Calculated properties

With PET-MAD-S 1.6 (machine-learned potential), we obtain for AlGeO₃ (space group #162) (5 GPa) a mean κ_lat (T = 300 K) of 37.72 W m-1 K-1, a phonon thermal conductivity perpendicular to the c-axis at 300 K of 45.19 W m-1 K-1, a lattice thermal conductivity parallel to c (300 K) of 22.79 W m-1 K-1 and an isotropic average of the lattice thermal conductivity tensor at 300 K in the absence of isotopic disorder of 39.17 W m-1 K-1.

Calculations on TiNb₂Au₉ (space group #164) with TM (remark: doubtful: a missing or small moment may come from starting with too little spin, or none) yield a net magnetization of 0.00 μB per atom.

With r²SCAN+rVV10, we obtain for Ni(NH₃)₄(SCN)₂ (space group #12) a saturation magnetic polarisation J_s of 0.097 T.

Calculations on C₁₆H₁₂CdN₁₀S₂(010) (space group #2) (outermost layer N, subsurface C and S, from the bulk band edges) with r²SCAN+rVV10 yield a VBM depth below vacuum of 7.09 eV.

With HSE03, we obtain for zircon-type ScVO4 (space group I41/amd) a theoretical smallest valence-to-conduction band gap at the same k-point of 3.893 eV. In the lab, it shows an optical gap of 3.49 eV (77 K, lowest band of the luminescence excitation spectrum).

With r2SCAN, we obtain for CaBi₂TaO₈ (space group #65) a V/N of 13.8 Å³ per atom.

With r²SCAN+rVV10, we obtain for BaMgS₂ (space group #59) a m*_DOS (electrons) of 0.52 m₀, a N_c at 300 K of 9.5e+18 per cm³, a spacing of the two lowest CBs of 0.90 eV, a m_h* of 0.84 m₀, a valence band DOS mass of 0.84 m₀ and a N_V (300 K) of 1.9e+19 per cm³.

With PBEsol, we obtain for NaInSnF₆ (space group #149) a Debye temperature derived from elastic moduli of 184.3 K.

With r²SCAN+rVV10 with HSE06 band edges, we obtain for cubic SiC₂N₄ (110)/monoclinic Y₂SiO₅ (20-1) a band offset VBM(SiC₂N₄) − VBM(Y₂SiO₅) of 0.14 eV and a band offset CBM(SiC₂N₄) − CBM(Y₂SiO₅) of -0.86 eV.

Calculations on ordered In₀.₇₅Al₀.₂₅As (space group #215) with r²SCAN+rVV10 yield an energy spacing of the two uppermost valence bands of 0.00 eV.

With r2SCAN, we obtain for Sc2Ir3Al9 (space group Cmcm) a density of states at the Fermi level with spin-orbit coupling of 0.32 per eV per atom and a binding energy per atom relative to free atoms (SOC included) of 5.14 eV atom⁻¹.

Calculations on a vacant Ca site (Va_Ca) in takedaite (tricalcium borate) with r²SCAN with HSE06 band edges (remark: further charges may be stable) yield a ZPL of the conduction-band-to-defect transition (initial charge state -1) of 4.82 eV, a Franck–Condon relaxation energy on electron trapping by the -1 charge state of 1.39 eV, an average phonon energy ⟨ħω⟩ for electron trapping at a defect of charge -1 of 80 meV, a lower limit of the Huang-Rhys parameter for electron capture at q = -1 of 17.4, a classical barrier for electron capture by multiphonon emission at a center of charge -1 of 2.11 eV and an E_em (radiative e⁻ capture, initial charge -1) of 3.43 eV.

Calculations on MgZr₂TaN₄ (space group #10) with r2SCAN yield a Ta quadrupolar coupling magnitude of 533 MHz and a Ta NQR frequency ν_NQR (highest line) of 114 MHz.

Calculations on Sc₉B (space group #166) with r2SCAN yield an E_form of -0.13 eV atom⁻¹.

With r²SCAN+rVV10 with HSE06 band edges, we obtain for hexagonal GdInO₃ (11-20)/orthorhombic LaYO₃ (110) (remark: 4f levels left out) a band offset VBM(GdInO₃) − VBM(LaYO₃) of -0.08 eV and a band offset CBM(GdInO₃) − CBM(LaYO₃) of -2.90 eV.

Calculations on BaZn₂GaSi (space group #107) with r2SCAN yield a 5p orbital population per Ba atom (occupied states) of 6.0, a DOS-weighted average of E − E_F over occupied Ba 5p states of -13.25 eV, a 3d orbital population per Zn atom (occupied states) of 10, a DOS-weighted average of E − E_F over occupied Zn 3d states of -7.38 eV, a 4s orbital population per Ga atom (occupied states) of 1.5 and a DOS-weighted average of E − E_F over occupied Ga 4s states of -6.26 eV.

With PBEsol, we obtain for Mg2Cd3Se2Te3 (space group Imm2) a lowest zone-center optical phonon frequency (negative if imaginary) of 29.32 1/cm.

With r2SCAN, we obtain for Sr₂MnPd₄Ge₃ (space group #115) a 4p orbital population per Ge atom (occupied states) of 3.2 and a DOS-weighted average of E − E_F over occupied Ge 4p states of -2.96 eV.

Calculations on hole carriers in Sr₅As₄ (space group #64) with r²SCAN + SOC (remark: The undoped crystal's own electrons and holes change the coefficient by 10 μV/K or more up to 10¹⁸ per cm³ at 600 K and up to 10¹⁹ at 900 K, and the second set's often at heavier doping and lower temperature too. Those values hang on the gap, and on giving electrons and holes the same relaxation time. r2SCAN usually makes a gap too narrow. HSE06 gives these bands a gap of 1.03 eV) yield a (S²σ/τ)_max at T = 300 K of 7.0 ×10¹⁰ W/(m K² s), a (S²σ/τ)_max at T = 600 K of 12 ×10¹⁰ W/(m K² s) and a (S²σ/τ)_max at T = 900 K of 15 ×10¹⁰ W/(m K² s).

With r2SCAN, we obtain for the Bi_Sc + Sc_Bi antisite pair in monoclinic bismuth scandium oxide (charge: 0) a swap energy ΔE_swap for two nearby atoms of 1.90 eV.

Calculations on NbV4Rh5 (space group P4/mmm) (+1.2% uniaxial strain along [100]) with PBEsol yield an average DOS within approximately ±0.2 eV of the Fermi level of 1.090 states/eV per atom, a total energy per atom referenced to zero strain of 2.100 meV per atom and an applied uniaxial stress (σ > 0 for tension) of 3.962 GPa.

Calculations on Y₆Ag₂N (space group #14) with r2SCAN yield a silver electric field gradient (V_zz) of -2.50 ×10²¹ V/m², an Ag quadrupolar asymmetry parameter η_Q of 0.74, a nitrogen electric field gradient (V_zz) of 0.24 ×10²¹ V/m², a N quadrupolar asymmetry parameter η_Q of 0.92, a N quadrupolar coupling magnitude of 0.118 MHz and a N NQR frequency ν_NQR (highest line) of 0.116 MHz.

Calculations on LaAuZn₃ (space group #107) with PBEsol yield a bulk modulus K of 86 GPa.

Calculations on a B-on-S antisite defect (B_S) in SrB₂S₄ (space group #14) (Wyckoff 4e, fractional coordinates (0.47, 0.2, 0.06), defect formation energy minimized over allowed chemical potentials) with r²SCAN with HSE06 band edges (remark: further charges may be stable) yield an E_f(q = +3, E_F = E_VBM) of 0.80 eV, an E_f(q = +2, E_F = E_VBM) of 0.92 eV, an E_f(q = +1, E_F = E_VBM) of 1.31 eV, an E_f(q = 0, E_F = E_VBM) of 3.67 eV, an E_f(q = -1, E_F = E_VBM) of 5.80 eV and an E_f(q = -2, E_F = E_VBM) of 8.61 eV.

Calculations on AgMg (110) bonded to Nb-ended NbB₂ (0001) with r²SCAN+rVV10 yield an ideal work of separation (W_sep) of 3.09 J/m2, an adhesion energy W_ad (capped at twice the metal's surface energy) of 2.18 J/m2, a contact angle of 0 deg and an interfacial distance of 2.45 Å.

Calculations on PtSb₂S₄ (space group #14) with r²SCAN+rVV10 yield an E_form of -0.18 eV atom⁻¹.

Calculations on SrCaMg2Si2 (space group P-3m1) with r2SCAN yield a lightness in the CIE L*a*b* color space of 78, a color coordinate a* of -1, a CIE b* of 4 and a chroma C* of 4.

Calculations on the Pd 3d photoelectron line of palladium(IV) fluoride (space group #43) (reference: palladium, in space group 225) with r2SCAN yield an initial-state contribution to the binding energy shift of 2.18 eV.

Calculations on C₈H₂₀Br₄N₂Pb (space group #14) with r²SCAN+rVV10 yield an energy above the ground-state hull of 46 meV per atom, a cohesive energy of the solid of 3.99 eV atom⁻¹, a density of 2.81 g cm⁻³ and a SOC-corrected formation energy of -0.352 eV atom⁻¹.

With r²SCAN+rVV10, we obtain for CsRb2Np3S8 (space group R3m) a total spin magnetization with SOC of 2.86 μB per formula unit.

Calculations on a-(HfO₂)₀.₅₆₅(ZrO₂)₀.₃₀₅(Al₂O₃)₀.₀₇₃(Nb₂O₅)₀.₀₅₆ with r²SCAN+rVV10 (remark: a learned potential made the glass) yield a Cahill-Pohl minimum thermal conductivity at 300 K of 0.97 W m-1 K-1, a Cahill minimum lattice thermal conductivity κ_min at high temperature of 1.1 W m-1 K-1, a v_L of 5.17 km/s and a transverse sound velocity of 2.68 km/s.

With PBEsol, we obtain for CdGa₂GeAs₄ (space group #121) a second-order elastic constant C44 of 45.15 GPa, a Poisson's ratio (Voigt–Reuss–Hill average) of 0.275, an aggregate compressional wave velocity V_P of 4.548 km/s, a speed of sound (shear waves, polycrystal) of 2.534 km/s and a Debye temperature derived from elastic moduli of 291.3 K.